Calculated properties

We ran r2SCAN on V4Mo3Pd [P4/mmm] and found that its DOS at the Fermi level is 0.70 per eV per atom.

When suolunite (Ca2Si2O5(OH)2·H2O) [Fdd2] is calculated with r2SCAN, the static dielectric constant κ is 8.

When LaIrPdSi$_{2}$ [I$\bar{4}$m2, #119] is calculated with r2SCAN, the EFG V$_{zz}$ (La) is -3.96 ×10²¹ V/m², the La quadrupolar asymmetry parameter η$_{Q}$ is 0.00, the modulus of the lanthanum nuclear quadrupole coupling e²Qq/h is 19.7 MHz, the highest-frequency La NQR line is 4.23 MHz, the EFG V$_{zz}$ (Pd) is 1.77 ×10²¹ V/m² and the Pd quadrupolar asymmetry parameter η$_{Q}$ is 0.00.

When MnZrF$_{6}$·5H$_{2}$O [C2, #5] is calculated with r2SCAN+U+rVV10, the maximum spin moment within an atomic sphere is 4.25 Bohr magnetons, the mean spin splitting ⟨ΔE$_{s}$⟩ of the filled bands (topmost 1 eV) is 0.001 eV and the splitting between spin-up and spin-down bands averaged over the bottom 1 eV of empty states is 0.001 eV.

When ZrSn$_{2}$ [Fddd, #70] is calculated with r2SCAN, the N(E$_{F}$) including spin-orbit coupling is 0.34 per eV per atom.

When Y$_{3}$IrO$_{7}$ [Cmcm, #63] is calculated with r2SCAN, the B/G ratio is 2.52, the longitudinal sound velocity is 6.37 km/s, the transverse sound velocity is 3.24 km/s, the average sound velocity is 3.64 km/s, the Debye temperature T$_{D}$ is 461 K and the minimum lattice contribution to the thermal conductivity is 1.3 W/m·K.

We ran r2SCAN+rVV10 on FrRb$_{2}$Ag$_{3}$As$_{2}$ [R$\bar{3}$m, #166] and found that its hole effective mass in the ab plane is 0.99 mₑ and its c-axis hole effective mass is 0.85 mₑ.

We ran r2SCAN+rVV10 on rock-salt RbBr [Fm-3m] and found that its elastic stiffness c33 is 40.4 GPa, its elastic stiffness c44 is 3.6 GPa and its elastic stiffness c66 is 3.6 GPa. In experiments on it, the C44 is 4.085 GPa (4.2 K).

We ran r2SCAN on AgCuHgSiS$_{4}$ [I$\bar{4}$, #82] and found that its gravimetric heat capacity at constant volume (298 K) is 0.338 J/g·K.

When amorphous (Al$_{2}$O$_{3}$)$_{0.425}$(SiO$_{2}$)$_{0.507}$(Sc$_{2}$O$_{3}$)$_{0.067}$ is calculated with a learned potential, the dens. is 2.725 g/cm3, the number density of atoms is 78.664 atoms/nm³ and the average coordination number of the cations is 4.364.

We ran r2SCAN+rVV10 on LiAlSi(100) [F$\bar{4}$3m] with a SrN$_{6}$(001) [Fddd] overlayer, fit 2 and found that its ideal work of separation is 0.952 J/m², its d$_{min}$ (film–substrate) is 1.81 Å and its interface dipole Δ is 0.169 eV.

We ran PET-MAD-S 1.6 (machine-learned potential) on Ti$_{4}$InMgC$_{2}$ [P$\bar{6}$m2, #187] and found that its elastic stiffness c44 is 62.62 GPa and its ν$_{H}$ is 0.213.

When Rb3Sm2TmTe6 [C2/m] is calculated with r2SCAN+rVV10, the electron DOS effective mass is 1.3 mₑ, the effective density of states for electrons at room temperature is 3.9e+19 cm⁻³, the energy separation between the two lowest conduction bands is 0.19 eV, the effective mass of a hole (m*$_{h}$) is 0.53 mₑ, the m$_{dh}$* is 1.0 mₑ and the valence-band effective DOS at room temperature is 2.6e+19 cm⁻³.

We ran r2SCAN on MgNi2Zn2 [P4/mbm] and found that its DOS at the Fermi level is 0.33 per eV per atom.

We ran r2SCAN on La$_{2}$IrZn$_{5}$ [Cmcm, #63] and found that its DOS at the Fermi level is 0.60 per eV per atom.

We ran r2SCAN+U on CsNpBr$_{6}$ [R$\bar{3}$m, #166] and found that its E above hull is 68 meV/atom and its crystallographic density D$_{x}$ is 4.50 g/cm3.

When Al on Hf's site in KHfS2F [P21/m] is calculated with r2SCAN with HSE06 band edges (remark: further charges may be stable), the emission bandwidth at room temperature for electron capture by a center of charge 0 is 0.53 eV.

We ran r2SCAN+D3(BJ) on cubic double perovskite Ba$_{2}$LuBiO$_{6}$ and found that its mean electronic dielectric constant ε$_{∞}$ is 4.554, its mean long-wavelength refractive index is 2.134 and its n$_{e}$ − n$_{o}$ is 0.000.

When MgMnCu$_{2}$N [P4/mmm, #123] is calculated with PBEsol, the spectral reflectance at 589 nm is 49.35 %, the RI at 589 nm is 2.461, the 589 nm extinction coefficient is 2.731, the RI at 193 nm is 1.382 and the 193 nm extinction coefficient is 1.771.

We ran PBEsol on RuTeSe [P2/m, #10] and found that its formation enthalpy is -0.3 eV/atom.

We ran r2SCAN+U+rVV10 on TlFeBr$_{4}$ [I4$_{1}$/amd, #141] and found that its mean Bader atomic volume of thallium is 30.2 Å3, its mean Bader atomic volume of iron is 12.6 Å3 and its mean Bader atomic volume of bromine is 41.0 Å3.

When SnS2 on GeS is calculated with HSE06 with r2SCAN's spin-orbit shift, the theoretical E$_{g}$(GeS) is 2.38 eV and the theoretical E$_{g}$(SnS$_{2}$) is 2.46 eV.

We ran r2SCAN on ScNb$_{5}$Ru$_{6}$ [P2/m, #10] and found that its interband imaginary permittivity ε″ at 3 eV is 29 and its interband imaginary permittivity ε″ at 5 eV is 16.

When UAl [Pmma] is calculated with r2SCAN, the ρλ along the worst axis is 14.7 ×10⁻¹⁶ Ω m².

When Mg$_{5}$NiO$_{6}$ [C2/m, #12] is calculated with r2SCAN+U, the stiffness coefficient c$_{46}$ is -14.7 GPa.

When Ti$_{5}$TaC$_{3}$ [P$\bar{3}$m1, #164] is calculated with r2SCAN, the crystallographic density D$_{x}$ is 6.29 g/cm3, the formation energy with respect to competing phases is 37 meV/atom, the cohesive energy per atom is 6.74 eV/atom and the N(E$_{F}$) is 0.48 per eV per atom.

We ran HSE06 on ordered Mg$_{0.2}$Cd$_{0.8}$O [P3m1, #156] and found that its BTE-calculated κ$_{latt}$ in the direction of easiest heat flow at room temperature (DFT-HSE06) is 13.37 W/m·K.

When Heusler Fe$_{2}$MnSi(3 3 1) is calculated with r2SCAN, the γ$_{surf}$ is 2.5 J/m².

When Y$_{2}$Pd$_{3}$ [Cmce, #64] is calculated with r2SCAN, the cell volume per atom is 21 Å³/atom.

When V2TiReS8 [Pmm2] is calculated with r2SCAN+D3(BJ), the lowest optical-branch frequency at the BZ center (negative for an imaginary mode) is 31.41 cm-1.

When LiHf$_{2}$Al$_{9}$ [P4/mmm, #123] is calculated with r2SCAN, the abs. cross section per particle volume (small sphere in water, 400–700 nm) is 10 μm²/μm³ and the abs. cross section per particle volume (small sphere in water, 700–1350 nm) is 4.2 μm²/μm³.

We ran r2SCAN+rVV10 with HSE06 band edges on the F$_{\mathrm{Te}}$ defect in AgCuZnSiTe$_{4}$ [I$\bar{4}$, #82] (in the growth that favours it most) and found that its charge-state +1 formation energy (E$_{F}$ at the VB maximum) is 1.56 eV and its charge-state -1 formation energy (E$_{F}$ at the VB maximum) is 3.03 eV.